Computed values

Formula	Symmetry	System	Theory	Remark	Result	measured
MgCdTe₂	R3m	3d core orbital of cadmium, reference: cadmium, in space group 194	r²SCAN	-	binding energy from the valence band top 404.48 eV; binding energy shift -0.72 eV; initial state part of the shift -1.61 eV; screening part of the shift 0.90 eV	-
Rb₂AgBi	Cmcm	-	LDA	without LO-TO splitting	top optical phonon 182 cm-1	-
DyAsO4	I41/amd	-	DD-r2SCANH	4f levels left out	calculated band gap 7.7 eV	-
TeSe₂O₆	P2₁/c	(001) face	band alignment (HSE06, as a correction to r2SCAN+rVV10)	the crystal distorts in a learned potential	limiting barrier from rutile TiO2 by HSE06 -1.99 eV; barrier for holes from rutile TiO2 by HSE06 -1.99 eV; barrier for electrons from rutile TiO2 by HSE06 at the most stable face 1.36 eV	-
BaZn₂(BO₃)₂	P2₁2₁2₁	-	r²SCAN	-	specific heat at 300 K 0.485 J/(g K)	-
NbW5Mo6	Immm	-	r²SCAN	-	interband ε2 (0.5 eV) 37; interband ε2 (0.75 eV) 31; interband ε2 (1 eV) 32; interband ε2 (1.25 eV) 30; interband ε2 (1.5 eV) 31; interband ε2 (2 eV) 22	-
RuIn₃	P4₂/mnm	under uniaxial strain of -2.4% in the [100] direction, other dimensions fixed	PBEsol	-	energy relative to the unstrained cell 7.184 meV/atom; uniaxial stress, positive in tension -4.343 GPa	-
Ti₂AlC MAX phase	-	-	PBE0	-	isotropic shear modulus 124 GPa; isotropic Young's modulus 293 GPa; isotropic Poisson's ratio 0.181; elastic constant C11 330 GPa; elastic constant C12 87.2 GPa; elastic constant C13 61.5 GPa	shear modulus = 118 GPa, Young's modulus = 277 GPa (MAX phase), Poisson's ratio = 0.19 (polycrystal, ultrasonic speeds of sound)
MnRhGe	Ima2	-	r²SCAN	-	elastic constant (C44) 65.7 GPa; elastic constant (C55) 72.6 GPa; elastic constant (C66) 74.4 GPa	-
Ni₃BAs	C2/m	-	r²SCAN	-	energy of formation -0.2 eV/atom	-
PdAu₂F₆	P1̄	hole-type charge carriers	r2SCAN + SOC	The undoped crystal's own electrons and holes change the coefficient by 10 μV/K or more up to 10²⁰ per cm³ at 600 K and up to 10²¹ at 900 K, and the second set's often at heavier doping and lower temperature too. Those values, of which some even have their sign reversed, hang on the gap, and on giving electrons and holes the same relaxation time. r2SCAN usually makes a gap too narrow. HSE06 gives these bands a gap of 1.90 eV; The holes are so heavy that they may hop rather than move in bands, which the calculation assumes	Seebeck coefficient at 900 K (doping 1e+18 per cm³) -320 μV/K; Seebeck coefficient at 900 K (doping 1e+19 per cm³) -314 μV/K; Seebeck coefficient at 900 K (doping 1e+20 per cm³) -199 μV/K; Seebeck coefficient at 900 K (doping 1e+21 per cm³) 190 μV/K	-
CdZnS₂	Pna2₁	T = 300 K	r²SCAN	-	lattice thermal conductivity (a) 8.7 W/(m K); lattice thermal conductivity (b) 9.7 W/(m K); lattice thermal conductivity (c) 9.7 W/(m K)	-
LaMg3Zn2	C2/m	(80-1) surface, ending in LaMgZn over Mg4Zn2	r²SCAN	-	tensile surface stress averaged over directions 0.2 N/m	-
Dy4Mg2ZrGeO12	P-1	-	HSE06	4f levels left out	calculated least direct gap 6.37 eV	-
yttrium monoselenide (100) deposited on SrBiO₃ (101̄)	-	-	r2SCAN+rVV10	this method failed a lab check: work of separation	work of separation 3.34 J/m²	-
Zr₄PdAu	Cmmm	-	r²SCAN	-	states at the Fermi level per eV per atom of its element (Zr 4d) 0.56; states at the Fermi level per eV per atom of its element (Pd 4d) 0.30; states at the Fermi level per eV per atom of its element (Au 5d) 0.093	-